First-principles data

rhombohedral Sb2S3 (R-3c) was studied in HSE06, where its cell volume per atom equals 29.4 Å3/atom. As measured, Sb2S3 (Pnma) has a volume of 24.37 Å³/atom (diffraction).
rhombohedral MnIr2Al4 (R-3m) was studied in r2SCAN, where its cell volume per atom equals 14.9 Å3/atom.
RbTiO(PO4) (Pna21) was studied in revPBE+D3, where its cell volume per atom equals 14.1 Å3/atom. In experiments on it, the volume is 13.91 Å³/atom (293 K, diffraction).
Within r2SCAN, orthorhombic HfTi2N2 (Immm) is found to have a cell volume per atom of 12.3 Å3/atom.